When L10 AuCu (P4/mmm) (at 12 GPa) is calculated with r²SCAN, the cell volume per atom is 13.7 Å3/atom. Measurements on AuCu (P4/mmm) at ambient pressure find a volume of 14.39 Å³/atom (diffraction).

We ran r2SCAN+U on TlVCl3 (Pnma) and found that its cell volume per atom is 25.5 Å3/atom.

When TiO2 (Pnma) (applied [100]–[010] shear of +1.5%) is calculated with PBEsol+U, the computed minimum direct energy gap is 3.638 eV. As measured, unstrained TiO2 (anatase, I41/amd) has a smallest direct gap of 3.98 eV (experiment quoted from earlier work).

When BaRuBH (P4/nmm) is calculated with PBEsol, the 300 K nanowire resistivity for a square cross section 8 nm on a side is 145.2 μΩ-cm.

We ran r²SCAN on GeWO4 (P213) and found that its density is 5.50 g/cm3, its energy relative to the most stable decomposition products is 122 meV per atom and its cohesive energy of the solid is 5.73 eV atom⁻¹.

When K2Ag4S3 (C2/m) is calculated with HSE06, the computed E_gap is 0.88 eV.

We ran r²SCAN on Hf3Rh2C2 (I4/mmm) and found that its net magnetic moment μ is 0.00 μB/atom.

We ran r²SCAN on Sc(ClO2)3 (R32) and found that its computed lowest direct bandgap is 2.96 eV.

When ordered W0.5Mo0.5 (P21/m) is calculated with EAM (force field), the cell volume per atom is 15.8 Å3/atom.

When PdGeS (Pca21) is calculated with r2SCAN+rVV10, the net magnetic moment μ is 0.00 μB/atom.

When RbBO2 (Fd-3m) is calculated with LDA, the cell volume per atom is 10.3 Å3/atom. In experiments on RbBO2 (R-3c), the volume is 16.12 Å³/atom (293 K, diffraction).

When wurtzite CdS is calculated with PBEsol, the lattice constant a is 4.131 Å, the lattice constant c is 6.721 Å, the density is 4.831 g/cm3, the nearest-neighbor distance averaged over all atoms is 2.525 Å and the d_min(Cd–any atom) is 2.525 Å. Experimentally, CdS (P63mc) has a = 4.137 Å (hexagonal) and a density of 4.8 g/cm³ (greenockite, specific gravity of mineral).